Formula; Space group; System; Functional; Volume per atom [Å^3/atom]; expt.
TbAgSn; P6_3mc; -; r2SCAN; 23.8; -
inverse perovskite Ca3SnO; -; -; WC; 21.9; volume 22.59 Å³/atom (diffraction)
MnNi2Au; I4/mmm; -; r2SCAN; 13.1; -
CdHg7Te8; C2/m; under an applied pressure of 1 GPa; PBEsol; 26.7; -
BaCu2Ge; P6_3/mmc; -; r2SCAN; 22.1; -
SmMoO4Cl; C2/m; -; r2SCAN; 18.1; -
Zr2Hf2PtSe10; P3m1; -; rev-vdW-DF2; 24.2; -
Sc2Se2S; C2/m; -; r2SCAN; 23.7; -
Ru2I3Br3; Pm; -; r2SCAN+rVV10; 29.8; -
4H-SnS2; P6_3mc; under an applied pressure of 4 GPa; r2SCAN+D3(BJ); 20.9; -
A15 Mo3Ge; Pm-3n; -; r2SCAN; 15.0; -
Ba2CaWO6; I4/m; -; MACE-MPA-0 (machine-learned potential); 15.5; volume 14.76 Å³/atom (diffraction)
Ga3BN3Sb; Cm; under an applied pressure of 9 GPa; PBEsol; 12.6; -
Hg2BeTe3; Cc; -; r2SCAN+rVV10; 29.9; -
LaPtZn4; Pmma; -; r2SCAN; 18.9; -
TiPo; P6_3/mmc; -; r2SCAN; 26.2; volume 22.66 Å³/atom (diffraction)
Cs2Pb2O3; I2_13; -; r2SCAN+rVV10; 26.1; -
SrOsRuO6; P312; -; r2SCAN; 13.8; -
InGa5Sb6; P3m1; -; PET-OMat-S+D3(BJ) (machine-learned potential); 29.9; -
VSi7C8; P3m1; -; PET-OMat-S (machine-learned potential); 10.6; -
Mg2ZrTaN4; Cmmm; -; r2SCAN; 10.7; -
Sr2GaTiO6; Fm-3m; -; r2SCAN; 11.9; -
Hg2Cd4S3Se3; P3m1; under an applied pressure of 3 GPa; Stillinger-Weber (force field); 25.1; -
AgTlSe; Pnma; -; PET-OMAD-S (machine-learned potential); 23.4; volume 25.11 Å³/atom (diffraction)